Calculated properties

r2SCAN meta-GGA predicts that Y2Ir2Ag (Immm) has an atomic volume of 20.7 A^3/atom. r²SCAN+U+rVV10 gives monoclinic C$_4$H$_6$K$_2$MoO$_{11}$ (P2$_1$) an atomic volume of 11.5 A^3/atom. In the lab, it shows a volume of 12.15 Å³/atom (296 K, diffraction).